Calculated properties

1. Ir1 Mn1 O6 Sr1 in P312: r²SCAN+U distance to the next valence band of its spin 0.30 eV
2. geikielite (MgTiO3) in R-3, Ti self-interstitial (Ti_i), in the growth limit that most favours this defect: r²SCAN with HSE06 band edges (remark: further charges may be stable) formation energy with Fermi level at valence band top (charge +3) -9.54 eV, formation energy with Fermi level at valence band top (charge +2) -5.79 eV
3. Ni1 O6 Ta2 in P42/mnm: PBEsol volume 11.2 Å³/atom [measured: volume 11.33 Å³/atom (diffraction)]
4. B2 Be1 Mg2 Rh5 in P4/mbm: r2SCAN absorption of a small sphere in water (400 to 700 nm) 20 μm²/μm³, absorption of a small sphere in water (700 to 1350 nm) 6.2 μm²/μm³
5. C12H12BiI3N2 in P-1: r²SCAN+rVV10 shear modulus 5.8 GPa, Young's modulus 15.0 GPa, Poisson ratio 0.30, density 2.98 g/cm³, hydrostatic bulk modulus 8.4 GPa, universal anisotropy index 19
6. Ta2B(101) deposited on Bi2Se3(0001): r²SCAN+rVV10 (remark: this method failed a lab check: work of separation) work of separation 2.36 J/m²
7. S3 Si1 Zn1 in R-3: r²SCAN+D3(BJ) volume 17.7 Å³/atom
8. Al4 Pd1 Pt3 Sr2 in P-4m2: r2SCAN plasma energy (a) 5.1 eV, plasma energy (c) 3.4 eV
9. C8H12S2 in Cmce: r²SCAN+rVV10 shifted to the HSE06 gap refractive index at 589 nm (along a) 2.06, refractive index at 589 nm (along b) 1.78, refractive index at 589 nm (along c) 1.76
10. Ni3 Rh2 Ti4 in C2/m: r2SCAN states at the Fermi level 0.80 per eV per atom
11. BaH2Te2O8 in P21/c: r²SCAN shifted to the HSE06 gap onset of direct absorption at 1 per μm 4.58 eV, computed onset above band gap 0.27 eV, onset of direct absorption at 10 per μm 5.37 eV, direct absorption at 589 nm 0.00 per μm, efficiency of an ideal solar cell 0.5 μm thick by direct absorption 0.0 %
12. Mg2 Ni1 O4 in Imma: r²SCAN+U shifted to the HSE06 gap computed onset above band gap 0.48 eV, onset of direct absorption at 10 per μm 2.77 eV, direct absorption at 589 nm 0.00 per μm, efficiency of an ideal solar cell 0.5 μm thick by direct absorption 9.3 %